Computed values

Crystal & Symmetry & Case & Method & Result & experimental value \\
\hline
6H-silicon carbide & - & - & r²SCAN & lowest ω$_{opt}$(Γ) (< 0 if imaginary) 146.9 cm⁻¹; average electronic part of the relative permittivity 6.608; polarization-averaged long-wavelength refractive index 2.571; n$_e$ − n$_o$ 0.039 & electronic permittivity 6.7 (6H, 300 K), refractive index 2.7 (6H), size of the birefringence 0.043 (6-layer polytype, at 589 nm, Thibault's sodium-light value) \\
Cs2YbCl4 & I4/mmm & +1.5% biaxial strain in the (001) plane, other dimensions held & LDA & lowest ω$_{opt}$(Γ) (< 0 if imaginary) 37.30 cm⁻¹ & - \\